D8m W5Si3: theory against experiment

### Formation energy
| source | value | notes |
|---|---|---|
| r2SCAN | -0.158 eV/atom | calculated |
| PBEsol | -0.229 eV/atom | calculated |
| r2SCAN+rVV10 | -0.168 eV/atom | calculated |
| LDA | -0.227 eV/atom | calculated |
| PBE | -0.167 eV/atom | calculated |
| the RPA on formation and cohesion (on r2SCAN's orbitals) | -0.125 eV/atom | calculated |
| experiment | -188 kJ/mol, or -0.244 eV/atom | formation enthalpy, 298 K |

### Band gap
| source | value | notes |
|---|---|---|
| HSEsol | 0.00 eV | calculated |
| LDA | 0.00 eV | calculated |
| HSE06 | 0.00 eV | calculated |
| WC | 0.00 eV | calculated |
| BLYP | 0.00 eV | calculated |
| MS2 | 0.00 eV | calculated |
| optB88-vdW | 0.00 eV | calculated |
| PBE | 0.00 eV | calculated |
| r2SCAN | 0.00 eV | calculated |
| MS-B86bl | 0.00 eV | calculated |
| PBEsol | 0.00 eV | calculated |
| r2SCAN+rVV10 | 0.00 eV | calculated |
| OFR2 | 0.00 eV | calculated |
| r2SCAN+SOC | 0.00 eV | calculated |
| experiment | 0 eV | a metal, no gap |

### Density
| source | value | notes |
|---|---|---|
| PBE | 14.32 g/cm³ | calculated |
| PBEsol | 14.65 g/cm³ | calculated |
| r2SCAN+rVV10 | 14.67 g/cm³ | calculated |
| r2SCAN | 14.58 g/cm³ | calculated |
| LDA | 14.94 g/cm³ | calculated |
| experiment | 14.56 g/cm³ | W5Si3-type, D8m, X-ray |

### Heat capacity at 300 K
| source | value | notes |
|---|---|---|
| r2SCAN | 183.2 J/(K mol W5Si3) | calculated |
| experiment | 43.31 cal/(mol K) | heat capacity, 293 K |
| experiment | 181.38 J/(mol K) | heat capacity, 298.15 K |

### Lattice constant a
| source | value | notes |
|---|---|---|
| PBEsol | 9.597 Å | calculated |
| r2SCAN | 9.623 Å | calculated |
| experiment | 9.56 Å | tetragonal |
| experiment | 9.64 Å | tetragonal |
| experiment | 9.645 Å | tetragonal |
| experiment | 9.61 Å | Si3W5 type |

### Lattice constant c
| source | value | notes |
|---|---|---|
| PBEsol | 4.938 Å | calculated |
| r2SCAN | 4.935 Å | calculated |
| experiment | 4.93 Å | body-centered tetragonal, X-ray diffraction |
| experiment | 4.964 Å | W5Si3 type |
| experiment | 4.969 Å | tetragonal |
| experiment | 4.972 Å | tetragonal |